compound; symmetry; system; method; remark; computed E_g [eV]; measured
NbNi4P2; P42/mnm; -; r²SCAN; -; 0.00; -
Y2Si2O7; P21/m, no. 11; (001) in-plane biaxial strain of -2%; GGA-PBEsol; -; 5.19; -
EuMnTeO6; P312, no. 149; -; HSE; -; 0.89; -
Ga2SeS; R3m, no. 160; (0001) biaxial strain, ε_∥ = +2%, ε_⊥ = 0; HSE06+D3(BJ); -; 1.84; -
Nb4Ga2N; Pbam, no. 55; -; r²SCAN; -; 0.00; -
KFeAgF6(100) slab; C2, no. 5; 5.9 Å slab; optB88-vdW; -; 0.72; -
Dy3CuSiS7; P63, no. 173; -; r²SCAN; 4f levels left out; 2.05; -
SrSnF6; Fm-3m, no. 225; -; HSE; -; 8.10; -
Ni2TeSe; Cm, no. 8; -; HSE; -; 0.00; -
BePo; F-43m, no. 216; -; HSE06+D3; -; 2.07; -
Au3NbTe4; P-42m; -; HSEsol; -; 0.00; -
Cs5Na3Te8; Cm, no. 8; -; evGW0@PBEsol; doubtful: the cells may differ in a second way, such as a distortion that only some of them made, so their differences needn't come from the stated change; 1.80; -
pyrite-type MgTe2; -; -; HSE; -; 1.87; -
ZnCdAl2Cl8; P1, no. 1; -; HSE06+D3(BJ); -; 4.13; -
SnSe; Imm2, no. 44; -; GAM; -; 0.00; SnSe (Pnma): band gap = 0.85 eV (300 K, infrared absorption edge)
ScPb; Cmcm, no. 63; -; MGGAC; -; 0.00; -